Simulation summary

formula & space group & method & characteristic Debye temperature Θ [K] & observed \\
\hline
A15 V$_{3}$Ir & Pm-3n, no. 223 & HSEsol & 537 & Debye temperature = 445 K (calorimetric, specific heat) \\
CrB-type NbB & - & r²SCAN & 768 & Debye temperature = 566 K (0 K) \\